Computed values

* titanium(III) oxychloride (TiOCl) in Pmmn: r2SCAN+U+rVV10 shear modulus of elasticity 28.3 GPa, Young's modulus of elasticity 69.6 GPa, transverse contraction ratio 0.23, ρ 3.21 g/cm3, bulk modulus (K) 29.7 GPa, universal elastic anisotropy (A<sub>U</sub>) 4.3; vs measured: density 3.14 g/cm³ (orthorhombic), bulk modulus 31 GPa (orthorhombic layered oxyhalide, ambient-pressure phase, 300 K, synchrotron x-ray powder diffraction)
* SSe<sub>2</sub>Zr<sub>2</sub> in C2/m: DFT (r2SCAN) E<sub>surf</sub> for the lowest-energy termination of the most easily formed face 0.45 J m-2, work function of the most stable termination of the lowest-energy surface 4.07 eV
* La2Ni3Si5 in Ibam: DFT (r2SCAN) volume-specific absorption cross-section σ<sub>abs</sub>/V of a small sphere in H₂O (400–700 nm) 14 μm²/μm³, volume-specific absorption cross-section σ<sub>abs</sub>/V of a small sphere in H₂O (700–1350 nm) 6.2 μm²/μm³
* Dy2RhSi3 in P63/mmc: DFT (r2SCAN) EFG V<sub>zz</sub> (Rh) 10.7 ×10²¹ V/m², EFG asymmetry parameter η at the Rh site 0.00, EFG V<sub>zz</sub> (Si) -1.94 ×10²¹ V/m², EFG asymmetry parameter η at the Si site 0.40
* DyKS<sub>2</sub> in R-3m, substitutional Mg impurity at the Dy site (Mg<sub>Dy</sub>), at the allowed chemical potentials that minimize its formation energy: r2SCAN+rVV10 with HSE06 band edges E<sub>f</sub>(q = +1, E<sub>F</sub> = E<sub>VBM</sub>) 0.97 eV, E<sub>f</sub>(q = 0, E<sub>F</sub> = E<sub>VBM</sub>) 1.20 eV, E<sub>f</sub>(q = -1, E<sub>F</sub> = E<sub>VBM</sub>) 1.79 eV
* F<sub>6</sub>MnPt in R-3, (10-10)-oriented surface, film thickness 4.5 Å: DFT (r2SCAN) (remark: not the ground state) average nearest-neighbour interatomic distance 1.880 Å, slab thickness d between the centres of the outermost atoms 2.831 Å, minimum interatomic distance 1.711 Å
* In<sub>3</sub>TaZr<sub>4</sub> in I4/mmm: DFT (r2SCAN) (remark: metallic, and in good metals electrons carry most of the heat) B/G ratio 2.98, longitudinal sound velocity 4.34 km s⁻¹, transverse wave speed c<sub>T</sub> 2.09 km s⁻¹, mean acoustic wave velocity 2.35 km s⁻¹, Θ<sub>D</sub> 251 K, minimum phonon thermal conductivity 0.61 W/mK
* CsO<sub>8</sub>TeV<sub>2</sub> in P-3: DFT (r2SCAN) plasma frequency 1.08 eV, √⟨v_F²⟩ 1.52 ×10⁵ m/s, ρλ 66.4 ×10⁻¹⁶ Ω m², ħω_p,min 0.05 eV, Drude plasma energy (maximum over directions) 1.32 eV, resistivity–mean free path product along the best axis 44.3 ×10⁻¹⁶ Ω m²
* AuPd<sub>3</sub>Sr<sub>4</sub> in Pmm2: DFT (r2SCAN) density of states at the Fermi energy 0.36 per eV per atom
* Ga<sub>3</sub>Ir<sub>4</sub>Ti in Pmma: DFT (r2SCAN) density of states at the Fermi energy 0.40 per eV per atom
* CaMg2As2 in P-3m1, (10-11) surface, ending in Mg over As: DFT (r2SCAN) half the trace of the surface stress tensor (tensile positive) 0.6 N/m
* LaNiPdSn<sub>2</sub> in P4/nmm: DFT (r2SCAN) λ<sub>dip</sub> (reflectance) 430 nm, R at the reflectance dip 36 %
* Ca2FeIr3Si4 in P-4m2: DFT (r2SCAN) magnetic moment 0.00 μB/atom
* HfNbSb in Pnma: DFT (r2SCAN) lightness (L*) 77, CIELAB a* 0.00, b* 4, CIELAB chroma C* 4
* BaF<sub>2</sub>MoO<sub>5</sub>Te in P2<sub>1</sub>/c: DFT (r2SCAN) electron m* (∥ c) 2.2 mₑ, effective mass of electrons along the crystallographic b axis 5.0 mₑ, electron effective mass m* parallel to the reciprocal axis a* 20 mₑ
* InLa<sub>7</sub> in Fm-3m, +3% [110] uniaxial strain: HISS lowest zone-center optical phonon frequency (negative if imaginary) -41.35 cm-1
* NiRuGe4 in I4/mcm: DFT (r2SCAN) average atomic basin volume of nickel from Bader analysis 12.0 Å^3, average atomic basin volume of ruthenium from Bader analysis 15.9 Å^3, average atomic basin volume of germanium from Bader analysis 15.6 Å^3
* Al<sub>2</sub>BaS<sub>2</sub>Se<sub>2</sub> in Cccm: r2SCAN+rVV10 magnetic moment 0.00 μB/atom
* AlCa<sub>2</sub>Ge<sub>3</sub>Zn<sub>4</sub> in P-4m2, substitutional Cd impurity at the Zn site (Cd<sub>Zn</sub>) (site 3 of 3), substitution level 1/16: DFT (LDA) density of states within about 0.4 eV of the Fermi energy 0.207 states/eV per atom
* Br<sub>3</sub>ClCsInRb<sub>2</sub> in Pm, +0.8% (001) biaxial strain: DFT-PBEsol energy difference ΔE with respect to the unstrained lattice 0.239 meV/atom, average in-plane normal stress (+ tensile, − compressive) 0.122 GPa
* MgZn3O4 in I-42m, +0.5% uniaxial strain along [100]: hybrid DFT (HSE06) calculated minimum direct band gap 3.045 eV; vs measured: Mg0.25Zn0.75O (alloy, wurtzite, P63mc): band gap 3.8 eV (film, 300 K, optical absorption)
* cubic BAs in F-43m, As on B's site next to As on B's site: hybrid DFT (HSE06) binding energy (positive = bound) for As<sub>B</sub> (q = +1) + As<sub>B</sub> (q = +2) → (As<sub>B</sub>–As<sub>B</sub>) (q = +3) -0.77 eV, binding energy (positive = bound) for As<sub>B</sub> (q = +1) + As<sub>B</sub> (q = +1) → (As<sub>B</sub>–As<sub>B</sub>) (q = +2) -0.30 eV, binding energy (positive = bound) for As<sub>B</sub> (q = 0) + As<sub>B</sub> (q = +1) → (As<sub>B</sub>–As<sub>B</sub>) (q = +1) 0.27 eV, binding energy (positive = bound) for As<sub>B</sub> (q = 0) + As<sub>B</sub> (q = 0) → (As<sub>B</sub>–As<sub>B</sub>) (q = 0) 0.57 eV
* CFe<sub>2</sub>La<sub>2</sub>Sn<sub>2</sub> in C2/m: DFT (r2SCAN) formation energy per atom -0.42 eV/atom
* Cr<sub>7</sub>O<sub>12</sub>Sr in Im-3: DFT-PBEsol density of states within about 0.4 eV of the Fermi energy 0.465 states/eV per atom, DOS spin polarization near E<sub>F</sub> 99.89 %, maximum spin magnetic moment on a single atom 2.990 μ_B